Formula, Space group, Case, Theory, Remark, Result, observed
KAgCaSeS, P-1, -, DFT (r2SCAN), -, lowest ω_opt(Γ) (< 0 if imaginary) 40.93 cm⁻¹; mean electronic dielectric constant ε_∞ 3.989; directionally averaged long-wavelength refractive index 1.997, -
Hf4NiSi, I422, -, DFT (r2SCAN), -, Bader volume averaged over Hf sites 17.7 Å^3; Bader volume averaged over Ni sites 17.8 Å^3; Bader volume averaged over Si sites 20.9 Å^3, -
AgBi2SnS5, Cmc2_1, -, r2SCAN+rVV10, -, maximum ρλ over the transport axes 167 ×10⁻¹⁶ Ω m², -
β-HfMo2O8, C2/c, Mo on Hf's site, r2SCAN with HSE06 band edges, further charges may be stable, (+2/+1) double donor level below the conduction band 1.98 eV; (+1/0) donor level below the conduction band 1.39 eV, -
HfPd6Al, P4/mmm, -, hybrid DFT (HSE06), -, average DOS within approximately ±0.4 eV of the Fermi level 0.242 states/eV per atom, -
PbTiF6, R-3m, -, DFT (r2SCAN), -, energy above the convex hull 0.0 meV/atom; cohesive energy (E_coh) 4.88 eV per atom; calculated density 5.79 g/cc; SOC-corrected formation energy -3.232 eV per atom, -
Sn2Nb2O7, P2_1, (001) facet, r2SCAN+rVV10, -, specific surface energy 0.37 J m⁻², -
CaZnGe2O6, C2/c, at 300 K, DFT (r2SCAN), -, phonon frequency below which 50% of the heat is carried 57 cm⁻¹; phonon frequency below which 90% of the heat is carried 172 cm⁻¹, -
CdAt2, P-3m1, "2D sheet, 1 layer", rev-vdW-DF2, -, cleavage energy E_cl 0.22 J m⁻², -
NiPt2Sn8, P-1, -, DFT (r2SCAN), -, g(E_F) 0.35 per eV per atom, -
YGe2, I4_1/amd, -, PET-OMat-S (machine-learned potential), -, ΔE_f -0.53 eV per atom, -
MgSnO2(OH)2, Pm, -, "the RPA on parting layers (on PBEsol's orbitals, with r2SCAN+rVV10's spacing and relaxation)", -, ACFDT-RPA exfoliation energy E_exf 77.9 meV Å⁻², -
Ca2MgS3, Immm, -, r2SCAN + spin-orbit coupling, -, valence-band Δ_SO 0.089 eV; hole-band spin splitting 0.00 meV; valence-band linear Rashba/Dresselhaus spin-splitting coefficient 0.00 eV Å; CB spin splitting 0.00 meV; spin-splitting coefficient α_CB 0.00 eV Å, -
Rb4Au4Se2TeS, Imm2, -, DFT (PBEsol), -, volume 32.6 Å³ per atom, -
InAlO3, Pnma, -, hybrid DFT (HSE06), -, electronic contribution to the dielectric constant 3.85; index of refraction (n) 1.96; birefringence 0.028; normal-incidence reflectance below the band gap 0.106; electronic polarizability volume 5.69 Å³ per formula unit, -
CsFe2S3, Cmcm, Cs 3d5/2 XPS peak, hybrid DFT (HSE06), -, electron binding energy with the valence band edge E_v taken as zero 719.01 eV, -
ReGaSi, P4/nmm, -, HSE06 + spin-orbit coupling, -, σ_aa/τ at zero doping and T = 300 K 2.1e-05 ×10¹⁸ per Ω m s; σ_aa/τ at zero doping and T = 600 K 0.025 ×10¹⁸ per Ω m s; σ_aa/τ at zero doping and T = 900 K 0.34 ×10¹⁸ per Ω m s; relaxation-time-normalized electrical conductivity of the undoped crystal parallel to the c axis at 300 K 8e-06 ×10¹⁸ per Ω m s; relaxation-time-normalized electrical conductivity of the undoped crystal parallel to the c axis at 600 K 0.012 ×10¹⁸ per Ω m s; relaxation-time-normalized electrical conductivity of the undoped crystal parallel to the c axis at 900 K 0.18 ×10¹⁸ per Ω m s, -
Cs2Rb2P2O7, C2/m, -, DFT (r2SCAN), -, NN P–O separation 1.51 Å; NN Cs–O separation 2.95 Å; NN Rb–O separation 3.03 Å, -
SrVO3, Cmcm, -, r2SCAN+U, -, mean-field transition temperature T_MF 92 K; Weiss temperature θ_W 92 K, -
rhombohedral boron monosulfide, -, -, r2SCAN+rVV10, -, ΔE_f -0.49 eV per atom, -
Cd5ZnSeS3Te2, Cm, -3% biaxial strain in the (010) plane, Stillinger-Weber (force field), -, lowest ω_opt(Γ) (< 0 if imaginary) 71.62 cm⁻¹, -
amorphous Sn67Al33 oxide, -, -, r2SCAN with HSE06's shift, a learned potential made the glass, computed Tauc gap 2.761 eV; real part of the refractive index at 633 nm 1.974, -
Tl2BaTe2, R-3m, -, DFT (r2SCAN), -, shear modulus of elasticity 12 GPa; Young's modulus (Y) 30 GPa, -
RbGaBiH, P3m1, -, HSEsol, -, CBM effective mass 0.03 m0, -
Cs2NaMnF6, I4/mmm, -, r2SCAN+U, without LO-TO splitting, highest phonon wavenumber at q = 0 (without LO–TO splitting) 526 cm⁻¹, -
CsVCl6, F-43m, -, DFT (r2SCAN), doubtful, hole eff. mass (directional harmonic avg.) 2.374 m0, -
Li8N2Te, I41md, "V on Li's site, site 8b at 0 0.15 0.18", r2SCAN with HSE06 band edges, -, "0–0 transition energy for hole capture starting from charge state +1 2.05 eV; reorganization energy for hole capture by the q = +1 defect 0.65 eV; average phonon energy for hole capture in charge state +1 67 meV; Huang–Rhys factor (lower bound) for hole capture in the +1 charge state 9.7; ΔE_b (classical, nonradiative hole capture, q = +1) 0.76 eV; luminescence band maximum for radiative capture of a hole by the defect with charge +1 1.40 eV", -
ZnBe2Te3, P3m1, temperature: 300, hybrid DFT (HSE06), -, "phonon thermal conductivity in the direction of highest conductivity at 300 K from HSE06 Boltzmann transport calculations 25.19 W/(m K); average isotopically pure lattice thermal conductivity at 300 K (BTE, HSE06) 25.29 W/(m K); relative weight of the four-phonon channel in the scattering of phonons that carry heat, from HSE06-based Boltzmann transport at 300 K 9.3 %; Λ at κ_cum/κ_L = 0.5 (HSE06 phonon BTE, 300 K) 135.9 nm; a-axis lattice thermal conductivity at 300 K (BTE, HSE06) 25.19 W/(m K); κ_ph,b (300 K, HSE06 BTE) 25.19 W/(m K)", -
niobium diarsenide, C2/m, started as C2/m, B3PW91, doubtful, computed electronic band gap 0.50 eV, "band gap = 0 eV (a metal, no gap)"
Rb2HgCl2F2, I4/mmm, -, r2SCAN+rVV10, -, Cl NQCC (absolute value) 24.3 MHz; highest nuclear quadrupole resonance frequency of chlorine 12.2 MHz; principal EFG component V_zz at the F site 8.57 ×10²¹ V/m²; asymmetry parameter η of the F EFG tensor 0.18, -
La2AgAl2, C2/m, -, DFT (r2SCAN), -, real permittivity ε′ at 633 nm -4.5; imaginary relative permittivity (2nk) at 633 nm 26, -
Mn4ZnAl, Cmmm, -, PET-OMat-S (machine-learned potential), -, lowest ω_opt(Γ) (< 0 if imaginary) 187.4 cm⁻¹, -